Computed values

formula, symmetry, system, functional, remark, result, expt.
CuPu3S6, Cmc21, -, r2SCAN, -, saturation magnetization 0.67 T; spin polarization P at the Fermi energy 100 %, -
Sr3Mg2Zn7, C2/m, -, r2SCAN, -, minimum nearest-neighbour distance 2.771 Å, -
BaZr4Se8, R-3m, -, r2SCAN+rVV10, -, real part of the dielectric function at 633 nm 8.9; absorptive part ε2 of the complex permittivity for 633 nm light 5.0, -
MnGa2I2Br6, C2/m, -, r2SCAN+U+rVV10, -, "unsigned on-site spin magnetic moment (Mn, w/ SOC) 4.55 μB", -
SrCa5Pd6, Immm, -, r2SCAN, -, average partial charge on strontium by Bader partitioning 1.28 e; average partial charge on calcium by Bader partitioning 1.34 e; average partial charge on palladium by Bader partitioning -1.33 e, -
Ag4Cu3F10, I4/mmm, -, r2SCAN, has imaginary modes, frequency of the most unstable phonon mode -320 cm⁻¹, -
LaGaSn, P3m1, -, r2SCAN, -, DOS at EF 0.038 per eV per atom, -
10H-SiC, P3m1, "Si-site vanadium, 1c position, (x, y, z) = (2/3, 1/3, 0.7)", r2SCAN with HSE06 band edges, -, number of unpaired spins in charge state +1 0.00; number of unpaired spins in charge state 0 1; number of unpaired spins in charge state -1 2, -
C8H4N4S2, P21/c, -, r2SCAN+rVV10 shifted to the HSE06 gap, -, long-wavelength refractive index 2.02; high-frequency dielectric constant ε∞ 4.08; refractive index n (λ = 589 nm) 2.14; long-wavelength Δn 0.506; birefringence Δn at 589 nm 0.617; absorption threshold for vertical transitions at α = 1 μm⁻¹ 2.92 eV, -
Y7C2NI12, P-1, -, r2SCAN+rVV10, -, E above hull 0.0 meV atom⁻¹; cohesive energy Ec 4.64 eV atom⁻¹; calculated density 4.80 g/cm³; E_form (SOC) -1.528 eV atom⁻¹, -
NaCu3Ru4O12, Im-3, -, the RPA on formation and cohesion (on r2SCAN's orbitals), -, E_coh (RPA) 4.32 eV atom⁻¹; random-phase-approximation (RPA) formation energy -1.00 eV atom⁻¹, -
MgHgSn2As4, I-4, Mg-site Li (Li(Mg)), HSE06, -, trap level Et − Ev (0/-1) 0.01 eV; trap depth Ec − Et (0/-1) 0.44 eV, -
Na2Mg5(PO4)4, P-1, -, r2SCAN, -, E_f -2.78 eV atom⁻¹, -
devitrite (Na2Ca3Si6O16), -, "interstitial Si (Si(i)), under the most favorable growth conditions for the defect", r2SCAN with HSE06 band edges, -, "E_f(q = +4, EF = E_VBM) -10.55 eV; E_f(q = +3, EF = E_VBM) -6.95 eV; E_f(q = +2, EF = E_VBM) -4.98 eV; E_f(q = +1, EF = E_VBM) -0.40 eV; E_f(q = -1, EF = E_VBM) 8.43 eV; E_f(q = -2, EF = E_VBM) 13.73 eV", -
Y5Sc4Ga4, I4/m, -, r2SCAN, -, E_f -0.48 eV atom⁻¹, -
columbite-type MgNb2O6, -, -, "derived from HSE06, and from the study of self-trapping (r2SCAN, with the carrier's self-interaction removed), with any spin-orbit correction", -, "theoretical electron polaron level relative to the valence band maximum, with any spin-orbit correction to Eg 3.61 eV", -
Nb3Sb, Pm-3n, -, r2SCAN, -, B0 180 GPa, -
Sr3CeNp2N6, C2/m, -, r2SCAN, -, "unsigned on-site spin magnetic moment (Np, w/ SOC) 2.46 μB", -
MoIr2, Pnma, -, r2SCAN, -, L* 83; a* coordinate in CIELAB color space 0.00; b* value -2; chroma (C*ab) 2, -
NaMgUBr6, P-31c, -, r2SCAN+U, -, E above hull 33 meV atom⁻¹; calculated density 4.39 g/cm³, -
Ca4DyO(BO3)3, Cm, at a temperature of 300 K, r2SCAN, -, grain-interior phonon thermal conductivity parallel to a at 100 nm grain size 1.3 W m⁻¹ K⁻¹; κL along b in a single 100 nm grain 1.2 W m⁻¹ K⁻¹, -
BiOCl, P4/ncc, -, HSE06, -, theoretical electronic band gap 3.75 eV, "BiOCl (tetragonal, P4/nmm): band gap = 3.44 eV (powder, UV-vis diffuse reflectance)"
NiCoS4, P21/c, -, r2SCAN, -, theoretical electronic band gap 0.00 eV, -
Zn2TeS, Cm, -, r2SCAN with spin–orbit coupling, -, intrinsic Seebeck coefficient at 900 K with DOS scattering -835 μV K⁻¹, -
Ba₀.₆₃₁Ca₀.₃₆₉O, No. 225, substitutionally disordered alloy, r2SCAN, -, volume per atom 18.6 Å³/atom, -
δ-Cu7In3, -, -, r2SCAN, -, ħω_p 4.79 eV; square root of the mean-square Fermi velocity 7.47 ×10⁵ m/s; product of resistivity and mean free path 17.2 ×10⁻¹⁶ Ω m²; lowest free-carrier plasma energy 4.29 eV; largest principal plasma frequency 5.17 eV; best-axis ρλ 15.3 ×10⁻¹⁶ Ω m², -
AuZnSn2, R3m, -, r2SCAN, -, Sn 5p orbital occupancy per atom 2.7; occupied Sn 5p band centre relative to EF -2.97 eV, -
BaLaV2O6, P42/mmc, -, r2SCAN+U, -, volume per atom 12.1 Å³/atom, -
Mo3CrAl2C2, P3m1, -, BEEF-vdW, -, average DOS within approximately ±0.2 eV of the Fermi level 0.664 states/eV per atom, -
BaSrAg2S2F2, P4mm, -, r2SCAN with spin–orbit coupling, -, "undoped thermopower at 900 K with ∇T along a -390 μV K⁻¹; thermopower S (undoped, c direction, 900 K) -1029 μV K⁻¹", -
BeZnBr4, I222, -, HSE06+D3, -, volume per atom 30.5 Å³/atom, -
Ba3CuTi2O8, C2/m, -, HSE06, -, theoretical electronic band gap 3.89 eV, -